Simulation summary

## Re2KO4F7 (P2/c)
r2SCAN+rVV10 results
volume: 14 Å³ per atom

## TaZrB3 (Cmcm)
r2SCAN results
volume: 11 Å³ per atom

## In2Nb4O11 (R-3c)
r2SCAN results
volume: 13 Å³ per atom

## Zn2Pt6Pd (C2/m)
r2SCAN results
volume: 15 Å³ per atom

## PtSr2GeN (P21/m)
r2SCAN results
volume: 23 Å³ per atom

## C9H6Br3F6N3O4S2 (P-1)
r2SCAN+rVV10 results
volume: 13 Å³ per atom

## Y5AsSe5 (C2/m)
r2SCAN+rVV10 results
volume: 26 Å³ per atom

## Ti5PbSi2 (I4/mcm)
r2SCAN results
volume: 17 Å³ per atom

## TaRe (Pm-3m)
LDA results
volume: 16 Å³ per atom

## Ni2ZrGe2 (P4/nmm)
r2SCAN results
volume: 15 Å³ per atom

## Al5RuTaTi (P4/mmm)
PET-OMAD-S (machine-learned potential) results
volume: 15 Å³ per atom

## LaRu2CP (Cmcm)
PBEsol results
volume: 15 Å³ per atom

## BeCsAs (P63/mmc)
r2SCAN+rVV10 results
volume: 26 Å³ per atom

## Mg6S5Se (R3)
HSE06 results
volume: 23 Å³ per atom

## BaCO3 (C2/m)
r2SCAN results
volume: 16 Å³ per atom
experimental value: BaCO3 (Pnma): volume = 15.19 Å³/atom (diffraction)

## AlNb2TiC2 (P63/mmc)
r2SCAN results
volume: 13 Å³ per atom